{"formula": "orthorhombic FeSbO₄", "sg": "No. 18", "xc": "r²SCAN+U", "largest site-resolved magnetic moment [μ_B]": 3.94, "magnetic polarization J [T]": 0.00, "energy of the lowest non-ferromagnetic order relative to the ferromagnetic state [meV per magnetic atom]": -120.2}
{"formula": "monoclinic Ce₂U₅O₁₃", "sg": "No. 5", "xc": "r²SCAN+U", "remark": "the magnetic order is undecided", "largest site-resolved magnetic moment [μ_B]": 1.70, "magnetic polarization J [T]": 0.47, "energy of the lowest non-ferromagnetic order relative to the ferromagnetic state [meV per magnetic atom]": 0.0}
{"formula": "orthorhombic SrTi₂O₄", "sg": "No. 63", "xc": "r²SCAN", "largest site-resolved magnetic moment [μ_B]": 0.17, "magnetic polarization J [T]": 0.00, "energy of the lowest non-ferromagnetic order relative to the ferromagnetic state [meV per magnetic atom]": -14}
{"formula": "orthorhombic CrThS₃", "sg": "No. 62", "xc": "PBEsol", "largest site-resolved magnetic moment [μ_B]": 2.63, "magnetic polarization J [T]": 0.00, "absolute spin polarisation at the Fermi level [%]": 0.0, "energy of the lowest non-ferromagnetic order relative to the ferromagnetic state [meV per magnetic atom]": -67}
{"formula": "hexagonal EuZnIn", "sg": "No. 194", "xc": "r²SCAN", "largest site-resolved magnetic moment [μ_B]": 6.86, "magnetic polarization J [T]": 1.10, "absolute spin polarisation at the Fermi level [%]": 48, "energy of the lowest non-ferromagnetic order relative to the ferromagnetic state [meV per magnetic atom]": 6, "experiment": "EuZnIn (alloy, Imma): saturation moment per atom = 2.333 μB (in a saturating field, 5 K, magnetisation)"}
{"formula": "triclinic Fe₈Ge₃O₁₆", "sg": "No. 1", "xc": "r²SCAN+U", "largest site-resolved magnetic moment [μ_B]": 3.98, "magnetic polarization J [T]": 1.03, "energy of the lowest non-ferromagnetic order relative to the ferromagnetic state [meV per magnetic atom]": -82}
{"formula": "cubic AgOsO₃", "sg": "No. 227", "xc": "r²SCAN", "largest site-resolved magnetic moment [μ_B]": 1.08, "magnetic polarization J [T]": 0.00, "absolute spin polarisation at the Fermi level [%]": 0.0, "energy of the lowest non-ferromagnetic order relative to the ferromagnetic state [meV per magnetic atom]": -162}
{"formula": "Cs2NaCeI6", "sg": "Fm-3m", "xc": "r²SCAN+rVV10", "remark": "the magnetic order is undecided", "largest site-resolved magnetic moment [μ_B]": 1.03, "magnetic polarization J [T]": 0.03, "energy of the lowest non-ferromagnetic order relative to the ferromagnetic state [meV per magnetic atom]": 0.0}
{"formula": "tetragonal FeWO₄Cl", "sg": "No. 129", "xc": "r²SCAN", "largest site-resolved magnetic moment [μ_B]": 3.83, "magnetic polarization J [T]": 0.00, "energy of the lowest non-ferromagnetic order relative to the ferromagnetic state [meV per magnetic atom]": -23.6}
{"formula": "cubic TaCoOsGe", "sg": "No. 216", "xc": "r²SCAN", "largest site-resolved magnetic moment [μ_B]": 1.68, "magnetic polarization J [T]": 0.41, "energy of the lowest non-ferromagnetic order relative to the ferromagnetic state [meV per magnetic atom]": 51}
{"formula": "cubic V₂ReMn", "sg": "No. 225", "xc": "r²SCAN", "largest site-resolved magnetic moment [μ_B]": 2.65, "magnetic polarization J [T]": 0.04, "absolute spin polarisation at the Fermi level [%]": 26}